DFT results

formula	symmetry	case	method	computed band gap [eV]	lab value
Pb3Sn2S3Se2	R3m	at p = 1 GPa	MS0	0.20	-
Hf3TiN4	Pm-3m	-	r2SCAN	0.00	-
Li2MnTiO4	I-4m2	-	r2SCAN+U	0.56	-
Au2SbAsTe2	Cc	-	r2SCAN+rVV10	0.36	-
TaRh2Ru	P4/mmm	-	OFR2	0.00	-
Bi2In4S9	P21/m	-	DD-r2SCANH with spin-orbit coupling	2.36	-
SrAu2CuGe	Imm2	at the lattice parameters of SrAu2AgGe	HSE06	0.00	-
BaMg2Si2O7	Cmcm	-	HSE06	6.06	-
Ca2AgAl7	P-4m2	-	HSE06	0.00	-
AgCuBr6	P-1	-	HSE06	1.13	-
CaAgScTe3	C2/m	-	r2SCAN+rVV10	0.31	-
Y5PS4	I4/m	-	HSE06	0.00	-
OII-hafnia	-	uniaxial strain ∥ [010]: +2%, transverse dimensions constant	HSE06	5.12	unstrained HfO2 (phase not stated): band gap = 5.93 eV
KTiF2BrCl	I4/mmm	-	BLYP	0.00	-
SrPd3O4	Pm-3n	-	HSE06	0.32	band gap = 0.22 eV (cubic NaPt3O4-type, ceramic, transport measurements)
Cm3Os2O10	P-1	-	HSE06	0.92	-